Simulation summary

Within r2SCAN + SOC, Al2NbTi5 (I4/mmm, no. 139) is found to have an orbital moment of Nb for c-axis magnetisation of -0.005 Bohr magnetons and a local orbital moment on Nb for spin quantisation along the a axis of -0.005 Bohr magnetons.
WCaF5 (C2/c, no. 15) was studied in r2SCAN+U (remark: without LO-TO splitting), where its maximum zone-center phonon frequency (no LO-TO splitting) equals 605 cm-1.
Within r2SCAN + SOC, Al2ZnRh4Ni (P4/mmm, no. 123) is found to have an orbital moment of Ni for c-axis magnetisation of 0.083 Bohr magnetons and a local orbital moment on Ni for spin quantisation along the a axis of 0.090 Bohr magnetons.
Pt5La (P6/mmm, no. 191) was studied in PBEsol + SOC, where its EPC constant λ equals 0.43, its percentage of the electron-phonon coupling constant λ from the three lowest branches equals 30 %, its Tc equals 0.31 K, its anisotropic Tc equals 0.40 K, its Tc (McMillan) equals 0.36 K and its Allen–Dynes Tc equals 0.36 K.
Within DFT-r2SCAN, AlVO4 (P3121) is found to have a ρ_calc of 2.53 g/cm^3, an E_compound − E_competing phases of 32 meV per atom and an E_coh of 6.10 eV/atom.
Within DFT-r2SCAN, Zn5Ag5Y2 (Pmmm, no. 47) is found to have a C11 of 174 GPa, a C12 of 59.9 GPa, a C13 of 65.9 GPa, a C22 of 149 GPa, a C23 of 67.2 GPa and a C33 of 144 GPa.
Measurements on Cr2O3 (R-3c) find a bulk modulus of 231 GPa (powder, X-ray diffraction under hydrostatic compression). Within r2SCAN+U, Cr2O3 (Pbca, no. 61) is found to have a bulk elastic modulus of 235 GPa.
the ordered CuIn0.5Al0.5Se2(102) surface (I-4, no. 82) (outermost layer Se, subsurface Cu2InAlSe2, from the bulk band edges) was studied in DFT-r2SCAN, where its CBM depth below vacuum equals 4.54 eV.
Within PET-OMat-S (machine-learned potential), Ag2CaSe2 (I4/mmm, no. 139) is found to have a volume of 22.8 Å3/atom.
AuCa2Sb (P4/mmm, no. 123) was studied in DFT-PBEsol, where its min. optical phonon freq. at Γ (imag. as negative) equals 19.32 cm-1.
Within DFT-r2SCAN, Ga3RbCs (I4/mmm, no. 139) is found to have a mn* parallel to the (001) plane of 0.11 m_0 and an electron effective mass along the c axis of 0.92 m_0.
Within a learned potential, on a structure that the potential relaxed and DFT didn't, Al2CoSc (Cmcm, no. 63) is found to have a volume of the MLFF-optimized structure without DFT optimization of 15.77 Å3/atom, a ΔEf with both energy and relaxation from an ML potential instead of DFT of -0.543 eV/atom and a ML-potential decomposition energy (negative if stable, structure relaxed by the potential and not by DFT) of 28 meV per atom.
CsAlF4 (P-62m) was studied in DFT-r2SCAN, where its largest electro-optic tensor element rij equals 1.48 pm/V, its maximum electro-optic figure of merit n³r equals 4.37 pm/V and its max. EO figure of merit n³r/εr (εr parallel to the field) equals 0.77 pm/V.
Sn2Pd4ScY (R-3m, no. 166) was studied in DFT-r2SCAN, where its ε2 at 3 eV excluding the intraband (Drude) term equals 8.9 and its ε2 at 5 eV excluding the intraband (Drude) term equals 12.
Ga5N2As2Sb (R3m, no. 160) (ε_biax = +2% in the (0001) plane) was studied in DFT-r2SCAN, where its lattice parameter along the a axis equals 3.828 Å, its c-axis length equals 46.43 Å, its ρ_calc equals 5.481 g/cm^3, its avg. NN distance rNN equals 2.196 Å, its d_min(As–first shell) equals 2.380 Å and its largest As–ligand distance in the first coordination shell equals 2.469 Å.
Within DFT-HSE06, B1 CrC (ε_biax = -1.6% in the (110) plane) is found to have a magnetization M of 0.99 μ_B/atom.
BiCaLiCl6 (P-31c, no. 163) was studied in r2SCAN+rVV10, where its EFG asymmetry parameter η at the Bi site equals 0.00, its Bi quadrupolar coupling constant CQ (absolute value) equals 40.6 MHz, its highest Bi NQR frequency equals 6.77 MHz, its chlorine electric field gradient (Vzz) equals 9.19 ×10²¹ V/m², its EFG asymmetry parameter η at the Cl site equals 0.78 and its Cl quadrupolar coupling constant CQ (absolute value) equals 18.1 MHz.
Within DD-r2SCANH with spin-orbit coupling, Ga4O2(BO4)(BO3) (Pmn21) is found to have a smallest vertical gap relative to the band gap Eg, both from DD-r2SCANH of 0.05 eV.
InPtRh2 (I4/mmm, no. 139) was studied in DFT-PBEsol, where its density of electronic states g(E) within roughly 0.2 eV on either side of the Fermi level equals 1.301 states/eV per atom, its Fermi velocity averaged over the Fermi surface equals 2.156 10⁵ m/s, its polycrystalline shear modulus in the Voigt-Reuss-Hill approximation equals 82.13 GPa, its E_VRH equals 219.5 GPa, its elastic constant C11 equals 304.0 GPa and its elastic constant C12 equals 174.5 GPa.
AgSb2S4 (C2/c, no. 15) was studied in DFT-r2SCAN, where its ρλ product along the least favorable axis equals 103 ×10⁻¹⁶ Ω m².
the CdSTe (Te content 87.5%)/Cd0.875Mg0.125Se0.1875Te0.8125 interface, strained to CdTe (110) was studied in HSE06 + SOC, where its Ec(Cd0.875Mg0.125Se0.1875Te0.8125) - Ec(CdS0.125Te0.875) equals 0.0993 eV, its Ev(CdS0.125Te0.875) - Ev(Cd0.875Mg0.125Se0.1875Te0.8125) equals 0.108 eV, its calculated Eg(CdS0.125Te0.875) equals 1.06 eV and its calculated Eg(Cd0.875Mg0.125Se0.1875Te0.8125) equals 1.27 eV.
Within DFT-r2SCAN, Be3ZnTe4 (P-43m, no. 215) is found to have a C11 of 91.8 GPa, a C12 of 39.0 GPa and a C44 of 45.5 GPa.
Within r2SCAN with HSE06 band edges, Co vacancy in 2H-AgCoO2 (P63/mmc) (in the growth that favours it most) is found to have an E_f(q = -3, EF = E_VBM) of 9.39 eV.
Within DFT-r2SCAN, a neutral Zr vacancy (site 2 of 3) in Zr7TiN8 (P4/mmm) (32-atom cell) is found to have a density of electronic states g(E) within roughly 0.4 eV on either side of the Fermi level of 0.339 states/eV per atom.